DFT results

r²SCAN predicts that Mg₅Pd₄Ag [P4/mmm, #123] has a volume of 16 Å³/atom.
r²SCAN predicts that Zr₃IrN [Cmcm, #63] has a volume of 17 Å³/atom.
r2SCAN+rVV10 predicts that Cu(IO3)2 [P21/m] has a volume of 14 Å³/atom.
r²SCAN gives Nb₁₁Mo [Cmmm, #65] a volume of 18 Å³/atom.
r2SCAN+U gives In2TiO3 [Pnma] a volume of 18 Å³/atom.
r²SCAN gives Tl₂IrF₆ [P3̄m1, #164] a volume of 16 Å³/atom.
r²SCAN predicts that V₅CrMn₄ [P4/mmm, #123] has a volume of 13 Å³/atom.
r²SCAN predicts that TiSe [P63/mmc] has a volume of 17 Å³/atom. Measurements on TiSe (P63/mmc) find a volume of 17.06 Å³/atom (diffraction).